{"compound": "V₄Nb₂MoWS₁₆", "space_group": "Amm2", "method": "PBEsol+DMFT", "γel [mJ/(mol K²)]": 70.87}
{"compound": "hexagonal Ni₃Sn", "method": "PBEsol+DMFT", "γel [mJ/(mol K²)]": 7.036, "observed": "Sommerfeld coefficient 9 mJ/(mol K²) (from the heat capacity, on a polycrystal)"}
{"compound": "PtPd₂Au", "space_group": "P4/mmm", "system": "keeping the PtPd₂Cu lattice", "method": "PBEsol+DMFT", "γel [mJ/(mol K²)]": 11.428}
{"compound": "V₄MoC₄", "space_group": "I4/m", "method": "PBEsol+DMFT", "γel [mJ/(mol K²)]": 12.780}
{"compound": "V₃Te₂", "space_group": "I4/mmm", "system": "atomically thin sheet, N = 3 layers", "method": "PBEsol+DMFT", "γel [mJ/(mol K²)]": 11.465}
{"compound": "Mo₃Rh", "space_group": "Pm3̄n", "system": "-0.75% equibiaxial strain in (110)", "method": "PBEsol+DMFT", "γel [mJ/(mol K²)]": 12.816}
{"compound": "YCoSi", "space_group": "P4/nmm", "method": "PBEsol+DMFT", "γel [mJ/(mol K²)]": 8.592}
{"compound": "TiN", "method": "PBEsol+DMFT", "γel [mJ/(mol K²)]": 2.334, "observed": "Sommerfeld coefficient 3.3 mJ/(mol K²) (B1, low-temperature specific heat)"}
{"compound": "CoNi₂InSb", "space_group": "P6̄m2", "system": "-0.75% uniaxial deformation along [11̄00]", "method": "PBEsol+DMFT", "γel [mJ/(mol K²)]": 17.195}
{"compound": "FeBe₃", "space_group": "P4/mmm", "system": "-1.6% uniaxial deformation along [110]", "method": "PBEsol+DMFT", "remark": "not the ground state", "γel [mJ/(mol K²)]": 21.856}
{"compound": "MnSbTe", "space_group": "P2₁/c", "method": "PBEsol+DMFT", "γel [mJ/(mol K²)]": 27.789}
{"compound": "CoSe", "space_group": "R3̄m", "method": "PBEsol+DMFT", "γel [mJ/(mol K²)]": 6.686}
{"compound": "Mg₂CoSn", "space_group": "P6₃/mmc", "method": "PBEsol+DMFT", "γel [mJ/(mol K²)]": 7.352}
{"compound": "Ti₂Zr₂O", "space_group": "P4/mmm", "system": "+1.6% equibiaxial strain in (110)", "method": "PBEsol+DMFT", "γel [mJ/(mol K²)]": 15.520}
{"compound": "Ir₁₂Co₂Ni", "space_group": "I4/m", "method": "PBEsol+DMFT", "γel [mJ/(mol K²)]": 61.85}
{"compound": "ZrMoS4", "space_group": "Pm", "method": "PBEsol+DMFT", "γel [mJ/(mol K²)]": 12.306}